When unstrained Al5C3N (P63mc) is measured, the volume is 11.22 Å³/atom (diffraction). When Al$_5$C$_3$N (space group No. 186) ((10$\bar{1}$0) biaxial strain, ε = -1.5%) is calculated with DFT-PBEsol, the volume per atom is 11.1 Å3/atom.

When Sc2CrIrO8 (space group Cmmm) is calculated with DFT-r2SCAN (remark: has imaginary modes; without LO-TO splitting), the maximum zone-center phonon frequency (no LO-TO splitting) is 803 cm^-1.

Experimentally, unstrained Ge (diamond, Fd-3m) has a highest zone-centre phonon of 300.7 cm⁻¹ (single crystal, 298 K, Raman scattering). When 4H-Ge ((11$\bar{2}$0) biaxial strain, ε = +1.2%) is calculated with DFT-PBEsol (remark: without LO-TO splitting), the maximum zone-center phonon frequency (no LO-TO splitting) is 279 cm^-1.

When Co4PrB (space group P6/mmm) is calculated with DFT-PBEsol, the ρ$_a$(300 K) is 66 μΩ cm and the ρ$_c$(300 K) is 20 μΩ cm.

When the tetragonal SrCu$_2$O$_2$(100)/tetragonal Sr$_3$SiO$_5$(110) interface is calculated with r²SCAN+rVV10 with HSE06 band edges, the valence band offset ΔE$_v$ (positive if lower in the substrate) is 0.70 eV and the conduction band offset ΔE$_c$ (positive if lower in the substrate) is -1.82 eV.

We ran r²SCAN+rVV10 on Ba$_2$CeZrS$_6$ (space group No. 14) and found that its n(S 3p) per atom summed over filled states is 4.9 and its S 3p-band center vs. VBM (occupied states) is -1.52 eV.

We ran r²SCAN+rVV10 with HSE06 band edges on the Mg(0001)/1L-antimonene junction (remark: this method failed a lab check: a barrier's change between two contacts, against spectra) and found that its Schottky barrier to the conduction band is 0.684 eV and its Schottky barrier to the valence band is 0.785 eV.

We ran WC on Pt4Pd3Si (space group I4/mmm) and found that its density of states within about 0.2 eV of the Fermi energy is 1.011 states/eV per atom.